Simulation summary

r²SCAN run on Cr4W4Ta [No. 139] finished: volume = 14.2 Å³ per atom
TM run on Pd2Nb [No. 71] finished: volume = 15.4 Å³ per atom
r²SCAN run on vanadium monoxide [No. 59] finished: volume = 9.7 Å³ per atom; vs expt.: VO (Fm-3m): volume 8.57 Å³/atom (diffraction)
r²SCAN run on Mg3YZn4 [P4/mmm] finished: volume = 18.7 Å³ per atom